First-principles data

At the HSE level, a (100)-oriented AgIn8 surface (I4/mmm) (19.6 Å slab) shows a density of states within about 0.2 eV of the Fermi energy of 0.359 states/eV per atom.

According to r²SCAN, Lu2Ir2O7 (Fd-3m) has a lutetium electric field gradient (V_zz) of -26.4 ×10²¹ V/m², an EFG asymmetry parameter η at the Lu site of 0.00, a Lu quadrupolar coupling magnitude of 2230 MHz and a highest Lu NQR frequency of 478 MHz.

At the r²SCAN+rVV10 level, CuInTiS3 (Cmcm) shows a V/N of 19 Å^3/atom.

In experiments on KBa4Bi3O (I4/mcm), the volume is 37.22 Å³/atom (293 K, diffraction). According to r²SCAN+rVV10, KBa4Bi3O (I4/mcm) has a V/N of 37 Å^3/atom.

According to r²SCAN, SrScRhO4 (Pnma) has a magnetic moment of 0.0 μ_B/atom.

Experiment gives Ga2O3 (C2/m) a formation enthalpy of -1089 kJ/mol (298.15 K). According to r²SCAN, kappa-Ga2O3 (Pna21) has an E_f of -2.1 eV per atom.

At the r²SCAN+rVV10 level, FeCo(110)/HfTe5(010) shows an interfacial work of separation of 1.22 J/m^2, a minimum atom–atom distance between film and substrate of 2.53 Å and a work function of FeCo minus that of HfTe5 of 0.523 eV.

At the HSE level, Rb2SrSnPbSe4 (Cm) shows a calculated energy gap of 1.4 eV.

At the r²SCAN level, Rh2InTe (P2_1/c) shows a mean Rh Bader volume of 18.4 Å³, a mean In Bader volume of 18.1 Å³ and a mean Te Bader volume of 20.7 Å³.

According to r²SCAN, MgInSn4 (P2_1/c) has an absorption cross section per particle volume (C_abs/V) for a small sphere immersed in water, 400 to 700 nm of 5.8 μm²/μm³ and an absorption cross section per particle volume (C_abs/V) for a small sphere immersed in water, 700 to 1350 nm of 1.5 μm²/μm³.

At the the study of adsorption in HSE06+D4 (starting from r²SCAN's structures) level, a (001)-oriented TiNi6Sb surface (P4/mmm) shows an energy of adsorption of OH from the D4-corrected HSE06 hybrid functional of -0.81 eV, a Cl adsorption energy (HSE06+D4) of -2.39 eV and a HSE06+D4 adsorption energy difference ΔE_Cl* − ΔE_OH* of -1.57 eV.

At the SevenNet-0 (machine-learned potential) level, Na4H3F (I4/mmm) shows a frequency of the lowest Γ-point optical mode (negative values denote imaginary frequencies) of 120.9 1/cm.

At the r²SCAN level, ZrCu2Zn10 (Fmmm) shows an average partial charge on zirconium by Bader partitioning of 1.49 e, an average partial charge on copper by Bader partitioning of -0.29 e and an average partial charge on zinc by Bader partitioning of -0.09 e.

When Tm2S3 (phase not stated) is measured, the density is 6.27 g/cm³ (pycnometry). According to r²SCAN, epsilon-dithulium trisulfide has a shear elastic modulus of 32.8 GPa, a Young's modulus E of 86.7 GPa, a Poisson's ratio (μ) of 0.32, a calculated density of 5.97 g cm⁻³, a bulk modulus B of 82.1 GPa and a universal anisotropy index A^U of 0.16.

At the GGA-PBEsol level, a Cu atom occupying a Ni lattice site (Cu_Ni) (site 1 of 8) in MnFe3Co4Ni8 (Pmm2) (12.5% Cu-doped) shows a cell parameter a of 3.472 Å, a cell length b of 3.543 Å, a lattice constant c of 13.94 Å, a mean dopant-site bond length (CN = 12) of 2.499 Å and a relative change in mean atomic volume of 0.664 %.

According to r²SCAN, Sc4Pt2CuAu (R-3m) has a calculated energy gap of 0.0 eV.